First-principles data

CoNdGe3 (I4mm)
functional: DFT-r2SCAN
cell volume per atom: 18.1 Å³/atom

Sn6Te3SeS2 (C2/m)
functional: r2SCAN+rVV10
cell volume per atom: 28.2 Å³/atom

Sn3ZnNi4La2 (P-4m2)
functional: DFT-r2SCAN
cell volume per atom: 19.6 Å³/atom

ordered In0.25Al0.625Ga0.125Te0.5S0.5 (Cm), +3.6% biaxial strain in the (100) plane
functional: HSE06+D3
cell volume per atom: 28.5 Å³/atom

rhombohedral CsGeCl3
functional: SCAN
cell volume per atom: 31.6 Å³/atom

Mg4ZnSe5 (R-3m)
functional: AM05
cell volume per atom: 19.9 Å³/atom

Mo6W (R-3m)
functional: vdW-DF-cx
cell volume per atom: 15.4 Å³/atom

In3Cu8Zr (P3m1)
functional: DFT-r2SCAN
cell volume per atom: 14.7 Å³/atom

SrZn5 (P6/mmm)
functional: DFT-r2SCAN
cell volume per atom: 18.2 Å³/atom
experiment: SrZn5 (Pnma): volume = 19.59 Å³/atom (diffraction)

Sc3Si5 (P-62m)
functional: DFT-PBEsol
cell volume per atom: 16.3 Å³/atom

Sn8Zn3Cd4NiSb16 (I-4)
functional: r2SCAN+rVV10
cell volume per atom: 32.3 Å³/atom

Hf0.5V0.5N (Fm-3m), random alloy
functional: DFT-r2SCAN
cell volume per atom: 10.6 Å³/atom

Sr3Mg2Ag2Bi4 (P-3m1), -1.2% biaxial strain in the (0001) plane
functional: DFT-PBEsol
cell volume per atom: 29.8 Å³/atom

Al2NiCoIr2Hf2 (P-4m2)
functional: DFT-PBEsol
cell volume per atom: 14.6 Å³/atom

CuZn(SO4)2 (C2/m)
functional: DFT-r2SCAN
cell volume per atom: 11.1 Å³/atom

Zr2ON2 (Fddd)
functional: DFT-r2SCAN
cell volume per atom: 14.0 Å³/atom